{"formula": "CrRh3(11-20) surface", "sg": "P-6m2", "case": "film thickness 6.6 Å", "xc": "r2SCAN", "remark": "doubtful", "density of states N(E) averaged over approximately EF ± 0.2 eV [states/eV per atom]": 1.264, "electron spin polarization in an energy window around EF [%]": 39.44, "maximum local spin moment [Bohr magnetons]": 3.714}
{"formula": "TiMo7", "sg": "Cmmm", "xc": "r2SCAN", "density of states N(E) averaged over approximately EF ± 0.2 eV [states/eV per atom]": 0.470}
{"formula": "TaIrPtNi", "sg": "I-4m2", "xc": "PBEsol+SOC", "density of states N(E) averaged over approximately EF ± 0.2 eV [states/eV per atom]": 0.766}
{"formula": "TaMo8", "sg": "I4/mmm", "case": "4.5 GPa", "xc": "PBEsol", "remark": "doubtful: the k-mesh, or the interpolation on it, may be too coarse", "density of states N(E) averaged over approximately EF ± 0.2 eV [states/eV per atom]": 0.549}
{"formula": "Si5C2Ge3", "sg": "R3m", "case": "8 GPa", "xc": "r2SCAN+SOC", "density of states N(E) averaged over approximately EF ± 0.2 eV [states/eV per atom]": 0.129}
{"formula": "TiNb4", "sg": "I4/m", "xc": "LDA", "density of states N(E) averaged over approximately EF ± 0.2 eV [states/eV per atom]": 1.552}
{"formula": "ZnLi3", "sg": "I4/mmm", "xc": "WC", "density of states N(E) averaged over approximately EF ± 0.2 eV [states/eV per atom]": 0.391, "avg. Fermi velocity vF [10⁵ m/s]": 8.286}
{"formula": "CsCo2Se2", "sg": "I4/mmm", "observed": "ordered moment 0.52 μB (single crystal, for Co, SQUID-VSM magnetisation)", "xc": "PBEsol+SOC", "density of states N(E) averaged over approximately EF ± 0.2 eV [states/eV per atom]": 0.834, "maximum local spin moment [Bohr magnetons]": 0.762, "largest single-atom μ_orb (magnitude) [Bohr magnetons]": 0.018}
{"formula": "MgYAu4Zn2", "case": "thin (11-20)-oriented layer, thickness t ≈ 9 Å", "xc": "HSE06", "density of states N(E) averaged over approximately EF ± 0.2 eV [states/eV per atom]": 0.400}
{"formula": "Hf3S4Te2", "sg": "P3m1", "xc": "HSE06+D3(BJ)", "density of states N(E) averaged over approximately EF ± 0.2 eV [states/eV per atom]": 0.105}
{"formula": "MnPt3Cu", "sg": "Cmcm", "case": "(110) surface, 7.6 Å film", "xc": "r2SCAN", "remark": "not the ground state", "density of states N(E) averaged over approximately EF ± 0.2 eV [states/eV per atom]": 0.627, "electron spin polarization in an energy window around EF [%]": 9.88, "maximum local spin moment [Bohr magnetons]": 4.331}
{"formula": "fcc Ag", "case": "(111) in-plane biaxial strain of -0.75%", "xc": "SCC-DFTB (tight binding)", "density of states N(E) averaged over approximately EF ± 0.2 eV [states/eV per atom]": 0.335, "avg. Fermi velocity vF [10⁵ m/s]": 11.72, "E(ε) − E(0) [meV/atom]": 0.875, "average of the two in-plane principal stresses (tension taken as positive) [GPa]": -1.067}
{"formula": "Fe2Pd3Zn", "sg": "P4/mmm", "xc": "r2SCAN", "density of states N(E) averaged over approximately EF ± 0.2 eV [states/eV per atom]": 0.501, "electron spin polarization in an energy window around EF [%]": -55.34, "maximum local spin moment [Bohr magnetons]": 3.324}
{"formula": "MnRu4Ga3", "sg": "R-3m", "case": "lattice fixed to that of MnCo4Ga3", "xc": "r2SCAN+rVV10", "density of states N(E) averaged over approximately EF ± 0.2 eV [states/eV per atom]": 0.559, "electron spin polarization in an energy window around EF [%]": 27.30, "maximum local spin moment [Bohr magnetons]": 2.610}
{"formula": "Ti2CuAl3", "sg": "R-3m", "xc": "r2SCAN", "density of states N(E) averaged over approximately EF ± 0.2 eV [states/eV per atom]": 0.451, "electron spin polarization in an energy window around EF [%]": -38.89, "maximum local spin moment [Bohr magnetons]": 0.807}
{"formula": "Nb3MnFe2", "sg": "P4/mmm", "xc": "PBEsol+SOC", "remark": "doubtful", "density of states N(E) averaged over approximately EF ± 0.2 eV [states/eV per atom]": 0.731, "maximum local spin moment [Bohr magnetons]": 1.130}
{"formula": "FeCoAl2(110) surface", "sg": "Fm-3m", "case": "film thickness 10.0 Å", "xc": "PBEsol", "density of states N(E) averaged over approximately EF ± 0.2 eV [states/eV per atom]": 1.045, "electron spin polarization in an energy window around EF [%]": -40.02, "maximum local spin moment [Bohr magnetons]": 1.995}
{"formula": "BaCaPd", "sg": "P21/m", "xc": "vdW-DF3-opt2", "density of states N(E) averaged over approximately EF ± 0.2 eV [states/eV per atom]": 0.498}
{"formula": "ScCrW4", "sg": "Cm", "case": "at 6 GPa", "xc": "r2SCAN", "density of states N(E) averaged over approximately EF ± 0.2 eV [states/eV per atom]": 0.663}
{"formula": "Cr2AlB", "sg": "P63/mmc", "case": "+0.8% uniaxial strain along [11-20]", "xc": "r2SCAN+rVV10", "density of states N(E) averaged over approximately EF ± 0.2 eV [states/eV per atom]": 0.782, "E(ε) − E(0) [meV/atom]": 0.490, "stress along the uniaxial loading direction (positive for tension) [GPa]": 2.016}
{"formula": "Ag5Si", "sg": "Amm2", "case": "under uniaxial strain of +2% in the [100] direction", "xc": "LDA", "density of states N(E) averaged over approximately EF ± 0.2 eV [states/eV per atom]": 0.309}
{"formula": "NaZrS2", "sg": "R-3m", "xc": "TM", "density of states N(E) averaged over approximately EF ± 0.2 eV [states/eV per atom]": 0.415, "avg. Fermi velocity vF [10⁵ m/s]": 4.905}
{"formula": "CoNi4Al5(100) surface", "sg": "C2/m", "case": "film thickness 11.7 Å", "xc": "r2SCAN", "density of states N(E) averaged over approximately EF ± 0.2 eV [states/eV per atom]": 0.504}
{"formula": "TiTa3Nb2C3", "sg": "P3m1", "xc": "HSE06", "density of states N(E) averaged over approximately EF ± 0.2 eV [states/eV per atom]": 0.361}